Simulation summary

When Th3AuC (Cmcm) is calculated with r2SCAN, the first-neighbor distance r(Th–C) is 2.57 angstrom and the first-neighbor distance r(Th–Au) is 3.15 angstrom.
We ran r²SCAN+rVV10 on L12-ordered CoPt3 and found that its local spin moment on Co is 2.28 Bohr magnetons and its local spin moment on Pt is 0.30 Bohr magnetons. In the lab, it shows an ordered moment of 1.64 μB (for Co, polarized neutron diffraction) and an ordered moment of 0.26 μB (L1_2 ordered, for Pt, bulk, chemically ordered, polarized neutron scattering).
When BiAlS2 (P3m1) is calculated with r²SCAN+rVV10, the mean Bader effective charge Q_B of Bi is 0.51 e, the mean Bader effective charge Q_B of Al is 2.37 e and the mean Bader effective charge Q_B of S is -1.44 e.
When La5Pb3C (P63/mcm) is calculated with r2SCAN, the V/N is 31.2 Å³ per atom.
When the (001) face of TiAl (titanium aluminide) (I41/amd) (10.9 Å thick layer) is calculated with PBEsol, the N(E) within ~0.2 eV of E_F is 0.805 states/eV per atom.
When half-Heusler TaRuSb is calculated with r2SCAN, the lowest zone-centre optic mode frequency (negative when imaginary) is 161.7 1/cm, the lattice thermal conductivity at 300 K, averaged over x, y and z is 22.88 W m-1 K-1 and the average lattice thermal conductivity of the isotopically pure crystal at 300 K is 23.25 W m-1 K-1.
We ran r²SCAN+rVV10 on C8H20CdI4N2 (P2/c) and found that its calculated direct band gap is 3.64 eV and its calculated E_g^SOC is 3.43 eV.
When HfCrS2Te2 (P2/m) is calculated with HSE06, the total magnetic moment per atom is 0.44 μB per atom.